Calculated properties

compound  symmetry  experiment  theory  result
orthorhombic chrome carbide  -  shear modulus = 182 GPa (polycrystal, ultrasonic interferometry), Young's modulus = 373 GPa (orthorhombic, ceramic), Poisson's ratio = 0.26 (polycrystal, ultrasonic interferometry)  AM05  isotropic shear modulus 190 GPa; aggregate Young's modulus 482 GPa; effective isotropic Poisson ratio 0.271; C11 541 GPa; C12 242 GPa; C13 247 GPa
PbFCl-type LaSeF  P4/nmm  -  DFT-r2SCAN  me* (∥ ab) 0.38 mₑ; me* along c 1.2 mₑ